Calculated properties

1. PbTi4C3 (R-3m): r2SCAN density 7.06 g cm⁻³, decomposition energy (negative if stable) 12 meV per atom, cohesive energy (E_coh) 6.39 eV atom⁻¹, DOS(EF) 0.34 per eV per atom
2. amorphous Ge42S58: r2SCAN+rVV10 (remark: a learned potential made the glass) density 3.24 g cm⁻³
3. amorphous Hf-Lu-La-O (cation ratio Hf:Lu:La = 50:28:22): r2SCAN+rVV10 (remark: a learned potential made the glass) density 8.59 g cm⁻³
4. Sn2SiO6 (P4_2/mnm): r2SCAN+rVV10 density 6.38 g cm⁻³, decomposition energy (negative if stable) 104 meV per atom, cohesive energy (E_coh) 5.42 eV atom⁻¹
5. Hf2Te5 (C2/m): r2SCAN+rVV10 density 7.48 g cm⁻³, decomposition energy (negative if stable) 27 meV per atom, cohesive energy (E_coh) 4.52 eV atom⁻¹, DOS(EF) 0.05 per eV per atom
6. stranskiite (CuZn2As2O8): r2SCAN+U density 5.03 g cm⁻³, decomposition energy (negative if stable) -16 meV per atom; vs observed: density 5.23 g/cm³ (stranskiite, single crystal, measured specific gravity)
7. Y2FeCo2 (Immm): r2SCAN density 6.46 g cm⁻³, decomposition energy (negative if stable) 56 meV per atom, cohesive energy (E_coh) 4.55 eV atom⁻¹, DOS(EF) 0.65 per eV per atom
8. Ta2Zr3Nd (P2_1/c): r2SCAN density 9.22 g cm⁻³, decomposition energy (negative if stable) 74 meV per atom, DOS(EF) 1.37 per eV per atom
9. SnCsAs (P6_3mc): r2SCAN density 4.99 g cm⁻³, cohesive energy (E_coh) 2.73 eV atom⁻¹
10. CdZnMg2S4 (I-4): r2SCAN density 3.273 g cm⁻³, nearest-neighbor distance averaged over all atoms 2.399 angstrom, unit cell dimension a 5.641 angstrom, lattice parameter c 11.31 angstrom, average distance from the S site to its 4 nearest neighbors 2.446 angstrom
11. AgAu3Al4O8 (R-3m): HSE06 density 8.741 g cm⁻³, nearest-neighbor distance averaged over all atoms 1.955 angstrom, unit cell dimension a 5.804 angstrom, lattice parameter c 18.26 angstrom, average distance from the Au site to its 2 nearest neighbors 2.076 angstrom
12. HfAg4F10 (I4/m): r2SCAN density 6.63 g cm⁻³
13. Zn2CdMgS4 (I-42m): r2SCAN density 3.79 g cm⁻³, decomposition energy (negative if stable) 25 meV per atom, cohesive energy (E_coh) 3.28 eV atom⁻¹
14. Ru3S5F2 (P21/c): r2SCAN+rVV10 density 5.64 g cm⁻³, decomposition energy (negative if stable) 75 meV per atom, cohesive energy (E_coh) 4.69 eV atom⁻¹, DOS(EF) 0.15 per eV per atom
15. VRuO5 (P2/c): r2SCAN+rVV10 density 5.37 g cm⁻³, cohesive energy (E_coh) 5.48 eV atom⁻¹
16. FeV3 (Pm-3n): r2SCAN density 6.94 g cm⁻³, decomposition energy (negative if stable) 13 meV per atom, cohesive energy (E_coh) 4.74 eV atom⁻¹, DOS(EF) 0.89 per eV per atom
17. chalcopyrite InLiSe2 (I-42d): r2SCAN density 4.41 g cm⁻³, decomposition energy (negative if stable) -72 meV per atom, cohesive energy (E_coh) 3.31 eV atom⁻¹; vs observed: InLiSe2 (orthorhombic, Pna21): density 4.47 g/cm³
18. ZrScMgN3 (P3m1): r2SCAN density 4.87 g cm⁻³, decomposition energy (negative if stable) 27 meV per atom, cohesive energy (E_coh) 6.07 eV atom⁻¹
19. SrO2 (I4/mmm): r2SCAN density 4.76 g cm⁻³, decomposition energy (negative if stable) 9 meV per atom, cohesive energy (E_coh) 4.58 eV atom⁻¹; vs observed: density 4.78 g/cm³
20. Cr2Si (Pmmn): r2SCAN+rVV10 density 6.21 g cm⁻³, cohesive energy (E_coh) 4.26 eV atom⁻¹, DOS(EF) 0.592 per eV per atom
21. Al8Cu23Hf (Fm-3m): r2SCAN density 7.70 g cm⁻³, decomposition energy (negative if stable) 73 meV per atom, cohesive energy (E_coh) 4.05 eV atom⁻¹, DOS(EF) 0.39 per eV per atom
22. HfPbSe3 (P-1): HSE06 density 7.008 g cm⁻³, nearest-neighbor distance averaged over all atoms 2.709 angstrom, unit cell dimension a 6.554 angstrom, lattice parameter b 6.905 angstrom, lattice parameter c 7.453 angstrom
23. Ba2Ru2O7 (Fd-3m): r2SCAN density 6.35 g cm⁻³, cohesive energy (E_coh) 5.06 eV atom⁻¹, DOS(EF) 0.204 per eV per atom
24. amorphous arsenic-tellurium-selenium (13 at.% As, 15 at.% Te and 72 at.% Se): r2SCAN+rVV10 density 4.590 g cm⁻³, modulus of elasticity in tension 14.338 GPa, ⟨CN⟩ 2.157, mean bond length 2.459 angstrom
25. Mo2HfO8 (P-3m1): r2SCAN+rVV10 density 4.91 g cm⁻³, decomposition energy (negative if stable) 27 meV per atom, cohesive energy (E_coh) 6.32 eV atom⁻¹
26. In3O (R-3c): r2SCAN density 7.330 g cm⁻³, nearest-neighbor distance averaged over all atoms 2.480 angstrom, unit cell dimension a 6.184 angstrom, lattice parameter c 14.79 angstrom, average distance from the In site to its 2 nearest neighbors 2.480 angstrom
27. amorphous Mo52Ta26Si22: r2SCAN (remark: a learned potential made the glass) density 10.7 g cm⁻³
28. Ga2ZnO2 (Pbca): r2SCAN density 4.83 g cm⁻³, decomposition energy (negative if stable) 189 meV per atom, cohesive energy (E_coh) 3.79 eV atom⁻¹
29. nickel-tungsten-boron glass (50 at.% Ni, 38 at.% W and 12 at.% B): r2SCAN (remark: a learned potential made the glass) density 13.8 g cm⁻³
30. FeSi-type OsSi: r2SCAN density 13.46 g cm⁻³, decomposition energy (negative if stable) -2 meV per atom, cohesive energy (E_coh) 6.73 eV atom⁻¹; vs observed: density 13.71 g/cm³ (FeSi type)
31. Zn10SeSTe8 (C222): PBEsol density 5.613 g cm⁻³, nearest-neighbor distance averaged over all atoms 2.552 angstrom, unit cell dimension a 5.972 angstrom, lattice parameter b 29.62 angstrom, lattice parameter c 5.972 angstrom, average distance from the Zn site to its 4 nearest neighbors 2.581 angstrom
32. Zn4NaAs3 (R-3m): PBEsol density 5.339 g cm⁻³, nearest-neighbor distance averaged over all atoms 2.535 angstrom, unit cell dimension a 4.115 angstrom, lattice parameter c 32.41 angstrom, mean distance between the Zn site and its first-shell neighbors 2.512 angstrom; vs observed: a = 4.169, c = 32.86 Å (200 K, diffraction)